The first ionization energy of sodium is 5.14 eV. The element magnesium has a first ionization energy of 7.65 eV. For aluminum, the first ionization energy is 5.99 eV. In the gas phase, silicon has a first ionization energy of 8.15 eV as a free atom.